Simulation summary

TaAsP(010) slab (space group C2/m), film 6.7 angstroms in thickness
functional: DFT (r2SCAN)
calculated band gap: 0.0 eV

AlNbO4 (space group I4_1md), temperature: 300
functional: Boltzmann equation in PET-MAD, on a structure that the potential relaxed and DFT didn't
mean lattice thermal conductivity at 300 K by the Boltzmann equation in a learned potential: 5.86 W/(m K)
lattice thermal conductivity in its best direction at 300 K by the Boltzmann equation in a learned potential: 5.93 W/(m K)
lattice thermal conductivity in its worst direction at 300 K by the Boltzmann equation in a learned potential: 5.72 W/(m K)
ratio of the best direction's lattice thermal conductivity to the worst's at 300 K by the Boltzmann equation in a learned potential: 1.04
mean lattice thermal conductivity with one isotope of each element at 300 K by the Boltzmann equation in a learned potential: 5.86 W/(m K)
mean width of the phonons, as a share of their frequency, at 300 K by the Boltzmann equation in a learned potential: 3.5 %
observed: AlNbO4 (C2/m): thermal conductivity = 2 W/(m K) (polycrystal, 90.6% dense, 298 K, laser flash with DSC heat capacity)

Rb2MnS2 (space group Ibam)
functional: DFT (r2SCAN)
largest atomic moment: 4.09 μB
magnetisation: 0.00 T
lead of parallel spins over the best other order: -174 meV per magnetic atom

PrMn2Sb3O12 (space group P3)
functional: r2SCAN+U
volume: 13 Å³ per atom

ThCr2Si2-type BaZn2P2
functional: PET-OMAD-S (machine-learned potential)
shear modulus (Hill average): 33.96 GPa
Young's modulus (Hill average): 85.40 GPa
elastic constant C11: 127.7 GPa
elastic constant C12: 25.40 GPa
elastic constant C13: 33.29 GPa
elastic constant C33: 92.45 GPa

Mn6Fe3Se10 (space group C222)
functional: DFT (r2SCAN)
remark: the magnetic order is undecided
largest atomic moment: 4.24 μB
magnetisation: 0.15 T
lead of parallel spins over the best other order: -207 meV per magnetic atom

L12 FePd3 (space group Pm-3m)
functional: DFT (r2SCAN)
density: 10.83 g/cm³
energy above competing phases: 2 meV/atom
cohesive energy: 4.40 eV/atom
states at Fermi level: 0.46 per eV per atom

BaCd2P2 (space group P-3m1)
functional: r2SCAN+rVV10
density: 5.56 g/cm³
energy above competing phases: -85 meV/atom
cohesive energy: 3.15 eV/atom

TaHfN (space group P4/nmm)
functional: DFT (PBEsol)
bulk modulus: 223 GPa

ScIrTe (space group F-43m)
functional: r2SCAN+rVV10
density: 9.78 g/cm³
energy above competing phases: 78 meV/atom
cohesive energy: 5.78 eV/atom

ZrNI (space group P4/nmm)
functional: r2SCAN+D3
formation energy: -1.6 eV per atom

RbCN (space group Imm2), compare: mixture
functional: LDA against the same mixture
energy in LDA above the mixture of its competing phases: 273 meV per atom

NaNCO (space group R3m)
functional: DFT (PBEsol)
hole mass (harmonic mean over directions): 2.442 m_e
elastic constant C11: 35.15 GPa
elastic constant C12: 13.13 GPa
elastic constant C13: 20.41 GPa
elastic constant C33: 90.83 GPa

TiNb10Cu (space group P4mm)
functional: linear response in r2SCAN
electron-phonon coupling λ: 1.46

LuAsO3 (space group R-3c)
functional: SevenNet-l3i5 (machine-learned potential)
remark: doubtful: the cell is unstable against strain in DFT
elastic constant C11: 142.6 GPa
elastic constant C12: 187.9 GPa
elastic constant C13: 82.36 GPa
elastic constant C33: 105.8 GPa
elastic constant C44: 47.94 GPa

Na2MgHgSn2 (space group P4/mmm)
functional: r2SCAN+rVV10, for the best-conducting or the mean polarisation
energy of the lowest plasmon for the best-conducting or the mean polarisation: 11.22 eV

Ag2Ba2MnO2Se2 (space group I4/mmm)
functional: DFT (r2SCAN)
largest atomic moment: 4.05 μB
magnetisation: 0.00 T
lead of parallel spins over the best other order: -17 meV per magnetic atom

AgCa2LaS4 (space group Cmmm)
functional: hybrid DFT (HSE06)
calculated least direct gap: 3.30 eV

KCuMgS2 (space group I-4m2)
functional: DFT (r2SCAN)
formation energy: -1.2 eV per atom

Hf3TiH8 (space group I4/mmm)
functional: PET-OMAD-S (machine-learned potential)
formation energy: -0.6 eV per atom

AlZrC2 (space group R-3m)
functional: DFT (PBEsol)
bulk modulus: 205 GPa

Zn2SSe (space group P-4m2), -3% biaxial strain in the (001) plane
functional: PBEsol on HSE06 bands+SOC
electron mobility at 300 K (mean over directions): 576.3 cm²/(V s)
electron mobility at 300 K (in the strained plane, on average): 574.8 cm²/(V s)
electron mobility at 300 K (normal to the strained plane): 579.2 cm²/(V s)
hole mobility at 300 K (mean over directions): 102.0 cm²/(V s)
hole mobility at 300 K (in the strained plane, on average): 114.7 cm²/(V s)
hole mobility at 300 K (normal to the strained plane): 76.74 cm²/(V s)

Zr2Si (space group I4/mcm)
functional: DFT (r2SCAN)
phonon-limited resistivity at 300 K: 20 μΩ cm
observed: resistivity = 49.4 μΩ cm (tetragonal)

hexagonal Li3P, (11-20)-plane biaxial strain: +2%, cell clamped out of plane
functional: DFT (PBE)
electron effective mass: 0.30 electron masses